- SnSe (orthorhombic GeS-type layered (gamma phase), Pnma, Z = 4, ceramic, 300 K, Pnma setting, powder XRD): conventional cell volume (measured) 211.9 Å³, or 26.49 Å³ per atom